Calculated properties

RbScCl4 (Cmcm) was studied in r²SCAN+rVV10, where its formation energy equals -2.44 eV per atom. Within DFT (PBEsol), TaW3 (Cmmm) is found to have a density of states within about 0.2 eV of the Fermi level of 0.373 states/eV per atom, a mean Fermi velocity of 7.493 10⁵ m/s, a shear modulus (Hill average) of 132.9 GPa, a Young's modulus (Hill average) of 347.2 GPa, a Poisson's ratio (Hill average) of 0.306 and a longitudinal speed of sound in a polycrystal of 5.011 km/s. Measurements on SbI3 (R-3) find a highest zone-centre phonon of 177 cm⁻¹ (powder, Au mode, dispersed in Nujol, infrared absorption). antimony triiodide (SbI3) (C2/m) was studied in r²SCAN+rVV10 (remark: without LO-TO splitting), where its highest zone-center phonon equals 184 cm⁻¹. AgGa (R-3m) was studied in DFT (PBEsol), where its magnetic moment equals 0.00 μB per atom. Within r²SCAN+rVV10, BaPb2Sb2 (R-3m) is found to have a density of 7.27 g/cm³, an energy above competing phases of -55 meV/atom, a cohesive energy of 3.40 eV/atom and a states at Fermi level of 0.01 per eV per atom. Within RPBE, the (001) surface of TiNbPt8 (Amm2) is found to have an adsorption energy of H by RPBE of -0.25 eV, an adsorption energy of OH by RPBE of 0.66 eV and an adsorption energy of H less that of OH by RPBE of -0.91 eV. When Ag2Se (P212121) is measured, the volume is 19.80 Å³/atom (diffraction). Within DFT (PBE), silver(I) selenide (Ag2Se) (R32) is found to have a volume of 36.7 Å³ per atom. Within DFT-LDA, cubic Laves phase lanthanum dialuminide (Fd-3m) is found to have a density of states within about 0.2 eV of the Fermi level of 0.647 states/eV per atom. NaMnF4 (P2/c) was studied in r²SCAN+U+rVV10, where its formation energy equals -2.90 eV per atom. As measured, GaP (F-43m) has a volume of 20.24 Å³/atom (diffraction). Within PET-OMAD-S (machine-learned potential), gallium(III) phosphide (GaP) is found to have a volume of 20.1 Å³ per atom. Within r²SCAN+rVV10, Cu2ZnI2Cl4 (P2) is found to have a magnetic moment of 0.00 μB per atom. Within DFT (r2SCAN), LiCu3Zn2 (P-3m1) is found to have a formation energy of -0.11 eV per atom. Within r²SCAN+D4, BiIrSe (P213) is found to have a formation energy of -0.34 eV per atom. Within CHGNet 0.3.0 (machine-learned potential), Mo3Ir (Pm-3n) is found to have a lowest optical phonon at the zone centre (negative if imaginary) of 67.52 cm⁻¹. Y4CuS3 (I4/mmm) was studied in PBEsol with the coupling to phonons, where its Sommerfeld coefficient γ equals 18.33 mJ/(mol K²). A neutral Sn vacancy (site 3 of 3) in Sn3Si7 (Cm) (30-atom cell, Sn-rich) was studied in PET-OMat-S (machine-learned potential), where its formation energy equals 2.58 eV. MgZnO2 (R-3m) (+1.5% biaxial strain in the (11-20) plane) was studied in DFT (PBEsol), where its lowest optical phonon at the zone centre (negative if imaginary) equals 143.9 cm⁻¹, its mean lattice thermal conductivity at 300 K equals 8.587 W/(m K), its lattice thermal conductivity across the c axis at 300 K equals 9.314 W/(m K) and its mean lattice thermal conductivity at 300 K with a single isotope of each element equals 8.759 W/(m K). Measurements on FeSe2 (Pnnm) at ambient pressure find a thermal conductivity of 7.96 W/(m K) (polycrystal, 99.7% dense, 300 K, less the electrons' part, laser flash). marcasite-type iron diselenide (Pnnm) (under 6 GPa pressure) was studied in DFT (PBEsol), where its lowest optical phonon at the zone centre (negative if imaginary) equals 152.7 cm⁻¹, its mean lattice thermal conductivity at 300 K equals 39.02 W/(m K) and its mean lattice thermal conductivity at 300 K with a single isotope of each element equals 46.57 W/(m K). K8Ni2Mo3O16 (P1) was studied in r²SCAN+U, where its density equals 2.93 g/cm³ and its energy above competing phases equals 42 meV/atom. LiSrPo3 (Cmcm) was studied in r²SCAN+rVV10, where its formation energy equals -0.97 eV per atom. Within DFT (PBE), RuCo2Ni2Si10 (R-3m) (+2% biaxial strain in the (0001) plane, other dimensions held) is found to have a mean distance to the nearest neighbour of 2.341 Å, a shortest distance from Ni to its first shell of neighbours of 2.356 Å and a longest distance from Ni to its first shell of neighbours of 2.436 Å. Within DFT (r2SCAN), NiCuAl (I4mm) (remark: doubtful: it includes the strain energy of another functional's geometry) is found to have a formation energy of -0.35 eV per atom. ScAlN2 (I41/amd) was studied in rev-vdW-DF2 (remark: doubtful: it includes the strain energy of another functional's geometry), where its formation energy equals -1.67 eV per atom. InGa3TeSe3 (P3m1) was studied in hybrid DFT (HSE06), where its computed widest gap near the Fermi level equals 0.530 eV and its computed gap between filled and empty levels equals 0.530 eV. Within G0W0 from r²SCAN, BePdS2 (P-4m2) (start: r²SCAN) is found to have a least direct gap by G0W0 from r2SCAN of 1.60 eV and an excess of the least direct gap over the band gap by G0W0 from r2SCAN of 0.00 eV. In the lab, BaAg2SiSe4 (tetragonal, I-42m) shows a density of 5.631 g/cm³ (calculated from X-ray cell). Within r²SCAN+rVV10, BaAg2SiSe4 (I222) is found to have a density of 5.61 g/cm³ and a cohesive energy of 3.94 eV/atom. Within r²SCAN with the coupling to phonons, ZrTiTc2 (Fm-3m) is found to have a Sommerfeld coefficient γ in r2SCAN of 10.69 mJ/(mol K²). Within PET-OMat-S (machine-learned potential), TaRhW2 (P4/mmm) is found to have a lowest optical phonon at the zone centre (negative if imaginary) of 93.51 cm⁻¹. Re2Ir2B5 (P63/mmc) was studied in DFT (r2SCAN), where its formation energy equals -0.31 eV per atom. Within DFT (r2SCAN), CoAl5 (P2/m) is found to have a volume of 14.3 Å³ per atom. Within r²SCAN+rVV10, Hf(CN2)2 (P2/c) is found to have a computed least direct gap of 3.48 eV. RuTa3S6 (P6322) was studied in DFT (r2SCAN), where its formation energy equals -1.14 eV per atom.